| Formula | Space group | System | Functional | Remark | Result | measured |
|---|---|---|---|---|---|---|
| orthorhombic ZnMg5Sc6 | No. 65 | - | r2SCAN | - | magnetisation 0.050 T; spin polarisation at Fermi level 10 % | - |
| tetragonal Cu2RhNi | No. 99 | - | r2SCAN | - | plasma frequency 5.68 eV; rms Fermi velocity 5.07 ×10⁵ m/s; resistivity times mean free path 9.28 ×10⁻¹⁶ Ω m²; lowest plasma frequency 5.40 eV; highest plasma frequency 5.81 eV; resistivity times mean free path along best axis 8.23 ×10⁻¹⁶ Ω m² | - |
| monoclinic hafnia | No. 14 | N–Ta complex (N(i)–Ta(Hf)) | HSE06 | Ta_Hf–N_i(-2) can rearrange into a lower defect; Ta_Hf–N_i can rearrange into a lower defect | transition level above valence band (0/-2) 3.48 eV; transition level below conduction band (0/-2) 2.20 eV; transition level above valence band (-2/-3) 5.30 eV; transition level below conduction band (-2/-3) 0.39 eV | - |
| triclinic MnPO4F | No. 2 | 300 K | r2SCAN+U | - | lattice thermal conductivity within one 100 nm grain (a) 7.9 W/(m K); lattice thermal conductivity within one 100 nm grain (b) 8.3 W/(m K); lattice thermal conductivity within one 100 nm grain (c) 8.9 W/(m K) | - |
| monoclinic IGZO (InGaZnO4) | No. 10 | N–N complex (N(O)–N(O)), ordered mixed crystal | r2SCAN | the host may rearrange around N_O(+2) | binding energy (positive if they attract) (N_O(0) + N_O(+2) → N_O–N_O(+2)) 2.41 eV | - |
| monoclinic Pt3Rh4Ni2 | No. 12 | - | r2SCAN | - | volume 14 Å³ per atom | - |
| triclinic W6BaBr3Cl11 | No. 1 | - | HSE06 | - | calculated band gap 4.2 eV | - |
| orthorhombic SnZrS3Se | No. 31 | neutral native Zr interstitial (Zr(i)), 24-site supercell | mBEEF | doubtful | net spin moment of the cell 0.443 μB; largest spin moment on one atom 0.085 μB | - |
| sulvanite-type copper vanadium telluride(110) | No. 215 | terminated by a half layer of Cu2Te2, with CuVTe2 beneath | r2SCAN+rVV10 | - | empty surface states below conduction bottom 0.13 eV; tensile surface stress averaged over directions 0.2 N/m | - |
| Ga2GeTe | I-42d | (110) surface, 16.8 Å film | HISS | - | calculated band gap 1.3 eV | - |
| Sr3ZnTa2O9 | P-3m1 | - | r2SCAN | - | bulk over shear modulus 2.27; longitudinal sound speed 6.00 km/s; transverse sound speed 3.16 km/s; mean sound speed 3.54 km/s; Debye temperature 448 K; minimum lattice thermal conductivity 1.2 W/(m K) | - |
| monoclinic barium cobaltite (BaCoO3) | No. 5 | - | r2SCAN+U | - | volume 13 Å³ per atom | BaCoO3 (P-6m2): volume 13.11 Å³/atom (diffraction) |
| hexagonal SnPdEr | No. 189 | pair of Pd_Sn and Sn_Pd antisite defects, charge: 0 | r2SCAN | - | energy to exchange two nearby atoms 1.43 eV | - |
| V6CrCo | Pm-3 | - | r2SCAN | - | volume 13 Å³ per atom | - |
| h-BN | P63/mmc | Fe on B's site, in the growth that favours it most | r2SCAN+rVV10 with HSE06 band edges | - | formation energy with Fermi level in mid gap 4.22 eV | - |
| PaNS | P4/nmm | - | r2SCAN | - | electron density of states mass 0.95 m_e; effective density of conduction states at 300 K 2.3e+19 per cm³; distance to the next conduction band 0.50 eV; hole mass 0.29 m_e; hole density of states mass 0.48 m_e; effective density of valence states at 300 K 8.3e+18 per cm³ | - |
| Y3GeSe2 | Immm | - | r2SCAN | - | elastic constant (C44) 38.2 GPa; elastic constant (C55) 74.9 GPa; elastic constant (C66) 39.5 GPa | - |
| Nb2S3 | P21/m | (001) surface, slab: large | r2SCAN | - | adsorption energy of H by r2SCAN -0.24 eV | - |
| triclinic C12H18N4NiO3 | No. 2 | - | r2SCAN+rVV10 | - | mean Bader charge (N) -1.24 e; mean Bader charge (H) 0.12 e; mean Bader charge (Ni) 0.96 e; mean Bader charge (C) 0.47 e; mean Bader charge (O) -1.25 e | - |
| cubic K2Se(110) on β-Ba2TiO4(10-1) | - | - | r2SCAN+rVV10 | - | work of separation 0.621 J/m²; shortest distance across 2.54 Å; interface dipole -0.0336 eV | - |
| rhombohedral yttria (Y2O3) | No. 148 | - | HSE06 | - | net magnetic moment 0.0 μB per atom | - |
| tetragonal NiFeY2C | No. 123 | - | r2SCAN | - | shear modulus 58.4 GPa; Young's modulus 147 GPa; Poisson ratio 0.26; density 5.73 g/cm³; hydrostatic bulk modulus 103 GPa; universal anisotropy index 1.4 | - |
| monoclinic KSb3O5 | No. 14 | - | r2SCAN | - | field gradient Vzz (K) -3.31 ×10²¹ V/m²; field gradient's asymmetry (K) 0.77; quadrupole coupling size (K) 4.82 MHz; highest NQR line (K) 2.64 MHz | - |
| trigonal NbTaMgBa3O9 | No. 156 | - | r2SCAN | - | refractive indices for light polarised (across c) 2.099; refractive indices for light polarised (along c) 2.071 | - |